| formula | space group | case | method | remark | result | experiment |
|---|---|---|---|---|---|---|
| orthorhombic CaNb$_{2}$O$_{4}$ | No. 62 | point defect He$_{i}$ | r2SCAN meta-GGA | - | He binding energy (one added atom) -1.59 eV; ΔV$_{rel}$(He_i) 11.0 Å3; net cell magnetic moment change ΔM for one added He atom 1.86 μB | - |
| tetragonal LaCuPH | No. 129 | - | r2SCAN meta-GGA | - | V/N 16 Å³/atom | - |
| orthorhombic FeSn$_{3}$ | No. 64 | - | r2SCAN meta-GGA | - | Fe 3d contribution to N(E$_{F}$) in states per eV per Fe atom 0.71; Sn 5s contribution to N(E$_{F}$) in states per eV per Sn atom 0.056; Sn 5p contribution to N(E$_{F}$) in states per eV per Sn atom 0.23 | - |
| amorphous Si$_{26.5}$Al$_{13.6}$O$_{32.9}$N$_{27}$ | - | - | r2SCAN+rVV10 | a learned potential made the glass | ⟨Z*⟩ of Al 2.80 e; ⟨Z*⟩ of N -2.23 e; ⟨Z*⟩ of O -1.90 e; ⟨Z*⟩ of Si 3.19 e | - |
| Sr2LuIrO6 | P21/c | - | r2SCAN meta-GGA | - | ρλ along the worst axis 41.9 ×10⁻¹⁶ Ω m²; spin polarisation of the current -100 % | - |
| orthorhombic MgIrO$_{4}$ | No. 30 | - | r2SCAN meta-GGA | - | Ir 5d PDOS per atom integrated over occupied states 6.1; centroid of the occupied Ir 5d PDOS (E$_{F}$ = 0) -4.83 eV; O 2p PDOS per atom integrated over occupied states 4.9; centroid of the occupied O 2p PDOS (E$_{F}$ = 0) -3.60 eV | - |
| Mg4InPSe4 | P3m1 | - | r2SCAN+rVV10 | - | V/N 21 Å³/atom | - |
| monoclinic K$_{2}$CeU$_{2}$S$_{6}$ | No. 12 | - | r2SCAN+rVV10 | - | E$_{f}$ -1.9 eV per atom | - |
| V2SiO4 | Fd-3m | - | HSE06 hybrid DFT | - | theoretical smallest direct gap 3.08 eV | - |
| tetragonal LaBi$_{2}$Cu$_{2}$O$_{4}$Se$_{2}$ | No. 139 | - | r2SCAN+rVV10 | - | real dielectric function ε$_{1}$(633 nm) 7.9; optical dielectric constant (imaginary part, 633 nm) 2.1 | - |
| rhombohedral Na$_{2}$BaPbCl$_{6}$ | No. 146 | - | r2SCAN shifted to the HSE06 gap with spin–orbit coupling | - | ordinary-ray index of refraction at a wavelength of 589 nm 1.83; refractive index along the c axis at 589 nm 1.80 | - |
| cubic Mo$_{3}$Ni$_{2}$N | No. 213 | - | r2SCAN meta-GGA | - | shear elastic modulus 152 GPa; modulus of elasticity 390 GPa; negative ratio of transverse to axial strain 0.28; D$_{calc}$ 9.65 g/cc; bulk modulus 295 GPa; universal anisotropy factor A$_{U}$ 0.11 | bulk modulus 330 GPa (powder, X-ray diffraction in a diamond anvil cell) |
| orthorhombic CsPO$_{2}$F$_{2}$ | No. 62 | - | r2SCAN meta-GGA | - | energy above the ground-state hull 0.0 meV/atom; cohesive energy of the solid 4.63 eV per atom; D$_{calc}$ 3.39 g/cc | - |
| rhombohedral Sc$_{2}$InC | No. 166 | - | r2SCAN meta-GGA | - | real dielectric function ε$_{1}$(633 nm) 3.3; optical dielectric constant (imaginary part, 633 nm) 12 | - |
| cubic Y$_{6}$Zn$_{23}$C | No. 225 | - | r2SCAN meta-GGA | - | CIELAB lightness 80; redness (a*) 2; b* coordinate in CIELAB colour space -2; C* 3 | - |
| hexagonal Cu$_{3}$Sn | No. 194 | (11$\bar{2}$0) in-plane biaxial strain of -1.5% | PET-MAD-S 1.6 (machine-learned potential) | - | lowest optical-branch frequency at the BZ center (negative for an imaginary mode) 74.32 cm^-1 | - |